Simulation summary

Ag₃Mg [P6₃/mmc, #194] was studied in r²SCAN, where its resistivity ρ at 300 K equals 3.3 micro-ohm cm.
RbBr2Cl [Pmc21] was studied in r²SCAN+rVV10, where its magnetic moment equals 0.00 μ_B/atom.
GeO₆SnZn₂ [R3, #146] was studied in r²SCAN, where its maximum eigenvalue of the hole effective-mass tensor equals 4.49 mₑ, its energy separation to the next band at the valence band maximum equals 0.35 eV, its minimum energy separation to the next conduction band for states near the CBM equals 3.86 eV and its smallest separation ΔE_min to the next band for near-edge hole states equals 0.01 eV.
hcp Cd (at 3 GPa) was studied in PBE+D4, where its cell volume per atom equals 20.3 Å³/atom. As measured, Cd (P63/mmc) at ambient pressure has a volume of 21.59 Å³/atom (diffraction).
Within r²SCAN+rVV10, Co₂CsS₂ [I4/mmm, #139] (remark: the magnetic order is undecided) is found to have a maximum local moment m_max of 2.21 μB, a magnetization of 0.00 T, a Fermi-level spin polarization magnitude of 0.0 % and a FM stabilisation energy against the most favourable competing order of -1 meV per magnetic atom.
KBaBiWO6 [F-43m] was studied in r²SCAN, where its calculated density equals 7.22 g/cm3, its formation energy ΔEcp relative to the most competing phases equals 56 meV atom⁻¹ and its atomization energy per atom equals 5.30 eV atom⁻¹.
NbV2O6(PO4) [P4/n] was studied in r²SCAN+rVV10, where its ΔHf equals -2.61 eV atom⁻¹.
Within PBE, averaged at 300 K, tetragonal LiO₂Y is found to have a ⟨mh*⟩ of 1.01 mₑ.
Within revTPSS, InAl2P2As [I-4m2] is found to have a hole conductivity effective mass (directional harmonic mean) of 0.260 mₑ.
Within GGA-PBEsol, GeO₂Pt [R-3m, #166] is found to have a ΔHf of -0.73 eV atom⁻¹.
Ge₄Mg₄Tl₃ [C2/m, #12] was studied in r²SCAN, where its magnetic moment equals 0.00 μ_B/atom.
Within r²SCAN+rVV10, AsH₃MnO₆ [P1, #1] is found to have a theoretical energy band gap of 2.32 eV.